DFT results

Q: What does r2SCAN give for V_P[0] in ordered AlAs0.5P0.5 (space group P-4m2) (at the P-rich extreme)?
A: The unrelaxed formation energy is 4.98 eV and the change of net moment is 1 μB.

Q: What does r2SCAN give for Co3 Ga2 Mg1 (space group P4/mmm)?
A: The shear modulus is 85.5 GPa, the Young's modulus is 203 GPa, the Poisson ratio is 0.19, the density is 7.55 g/cm³, the hydrostatic bulk modulus is 109 GPa and the universal anisotropy index is 0.48.

Q: What does r2SCAN+D3 give for GeSbTeSe glass (atomic ratio Ge:Sb:Te:Se = 16:13:36.9:34.1) (remark: a learned potential made the glass)?
A: The formation energy is -0.075 eV/atom.

Q: What does r2SCAN+rVV10 give for Bi12 In1 Ir4 (space group Im-3)?
A: The shear modulus is 43.5 GPa, the Young's modulus is 112 GPa, the Poisson ratio is 0.29, the density is 12.2 g/cm³, the hydrostatic bulk modulus is 88.8 GPa and the universal anisotropy index is 0.48.

Task: estimate the r2SCAN result for O'3-sodium nickel oxide (space group C2/m).
Answer: volume 10 Å³/atom
Experiment gives NaNiO2 (C2/m) a volume of 9.98 Å³/atom (diffraction).

Task: estimate the r2SCAN result for MnRuBe4 (space group F-43m).
Answer: nearest neighbours (Be–Be) 2.14 Å, nearest neighbours (Mn–Be) 2.52 Å and nearest neighbours (Ru–Be) 2.52 Å

Q: What does r2SCAN+DMFT at 600 K with a fixed double counting give for TiMnH (space group P4/nmm) (double counting: fixed, bands: r2scan, kelvin: 600)?
A: The magnetic ions' share of the states at the poorer edge of the gap by DMFT, taken as 0 if there is no gap or a wide band sets it is 0.00 %.

Q: What does r2SCAN+rVV10 give for C10H8CoN8O2 (space group P-1)?
A: The formation energy is 0.0 eV/atom.

Q: What does r2SCAN+rVV10 give for cesium hexachloropalladate(IV) (Cs2PdCl6) (space group Fm-3m)?
A: The lattice thermal conductivity in its best direction at 300 K by the Boltzmann equation in r2SCAN is 1.09 W/(m K) and the rise in the lattice thermal conductivity in r2SCAN with dispersion forces at 300 K with one isotope of each element is 0.6 %.

Q: What does r2SCAN give for La2Ru2Si2B (space group C2/m)?
A: The interband ε2 (0.5 eV) is 24, the interband ε2 (0.75 eV) is 25, the interband ε2 (1 eV) is 20, the interband ε2 (1.25 eV) is 18, the interband ε2 (1.5 eV) is 17 and the interband ε2 (2 eV) is 15.

Task: estimate the r2SCAN result for N1 S3 Sm3 (space group Pnma) (remark: 4f levels left out).
Answer: density 5.96 g/cm³

Task: estimate the r2SCAN result for Eu1 Ge2 Mo2 N1 (space group P4/mmm).
Answer: reflectance (450 nm) 49 %, reflectance (550 nm) 55 %, reflectance (633 nm) 51 % and reflectance (650 nm) 51 %

Task: estimate the r2SCAN+D4 result for Hg3 Te7 Zn4 (space group Cm) (remark: doubtful: it includes the strain energy of another functional's geometry).
Answer: formation energy -0.4 eV/atom

Q: What does r2SCAN give for Ga2SeTe2 (space group Imm2) (at 8 GPa)?
A: The lowest optical phonon at the zone centre (negative if imaginary) is 55.09 cm⁻¹, the mean lattice thermal conductivity at 300 K is 4.894 W/(m K) and the mean lattice thermal conductivity at 300 K with a single isotope of each element is 4.995 W/(m K).

Q: What does r2SCAN give for Al11 In1 O17 (space group P63/mmc)?
A: The shear modulus is 84 GPa and the Young's modulus is 217 GPa.

Q: What does r2SCAN give for the Ge1 Na1 O4 Y1 (101) surface (space group Pnma) (a half layer of Na termination above 3 O)?
A: The surface energy is 1.1 J/m2.